First-principles data

DFT (r2SCAN) predicts that Rh2ZrAl (space group Fm-3m) has a mean atomic volume of 15.6 Å³/atom.
DFT-PBEsol predicts that CdZn2S3 (space group I-4m2) (+1.5% biaxial strain in the (001) plane) has an orientationally averaged effective hole mass (harmonic average) of 0.342 m0, a strain energy per atom of 1.992 meV per atom and a mean in-plane stress σ∥ (positive = tensile) of 1.079 GPa.
SevenNet-l3i5 (machine-learned potential) gives vanadium disilicide (space group Fddd) (biaxial ε∥ = -1%, (100) plane) a minimum optical phonon frequency ω_min at the Γ point (imaginary modes negative) of 156.9 cm-1.
DFT (r2SCAN) predicts that BaPd2As2 (space group I4/mmm) has a max. phonon frequency of 207 cm-1, a phonon band center of 121 cm-1, a Debye temperature from the mean phonon frequency of 232 K, a width of the largest phonon bandgap of 0 cm-1, a vibrational zero-point energy of 22.5 meV per atom and a mass-specific isochoric heat capacity at 298 K of 0.242 J/(g K). Measurements on BaPd2As2 (ThCr2Si2-type tetragonal, I4/mmm) find a Debye temperature of 137 K (single crystal, calorimetric, specific heat).
DFT (r2SCAN) gives Li3Ca2Sc3 (space group Amm2) a mean density of states in a window of roughly ±0.4 eV centred on EF of 1.265 states/eV per atom, a VRH shear modulus G of 11.41 GPa, an E_VRH of 29.93 GPa, a highest zone-center phonon frequency of the computed cell of 321.4 cm-1, a Poisson's ratio (Voigt–Reuss–Hill average) of 0.312 and an aggregate compressional wave velocity VP of 4.745 km/s.
hybrid DFT (HSE06) gives Mo2CuRh (space group P4/mmm) (remark: doubtful: it includes the strain energy of another functional's geometry) an E_f of 0.14 eV atom⁻¹.
DFT (r2SCAN) gives LuAu2In (space group Fm-3m) a free-carrier plasma energy without interband screening of 6.81 eV, a lowest plasmon energy ħω_pl of 12.21 eV, a LSPR quality factor −ε′/ε″ (λ = 633 nm) of 1.9, a solar energy absorption of an opaque layer of 25 %, a daylight transmittance of a 10 nm film of 36 % and a mean imaginary part of the interband dielectric function from 800 to 2500 nm of 38.
SevenNet-l3i5 (machine-learned potential) predicts that a neutral H interstitial in NdPd3S4 (space group Pm-3n) (32-atom cell, from the pure elements) has a formation enthalpy of 0.20 eV.
DFT (r2SCAN) gives double perovskite Sr2ScTaO6 (space group P21/c) a stiffness coefficient c46 of 0.4 GPa.
r2SCAN+rVV10 gives a face-centered cubic Au(100)/cubic CsPbCl3(100) stack a shortest interatomic distance across the interface of 2.85 Å and an interfacial dipole shift of 0.576 eV.
DFT (r2SCAN) predicts that RhPdSn (space group P63/mmc) has a free-carrier plasma energy without interband screening of 4.83 eV, a smallest principal value of unscreened ħω_p of 3.64 eV, a lowest plasmon energy ħω_pl of 14.73 eV, a LSPR quality factor −ε′/ε″ (λ = 633 nm) of 0.12, a solar energy absorption of an opaque layer of 40 % and a daylight transmittance of a 10 nm film of 31 %.
DFT (LDA) predicts that Zr2PtS6 (space group P-3m1) has a mean atomic volume of 19.7 Å³/atom.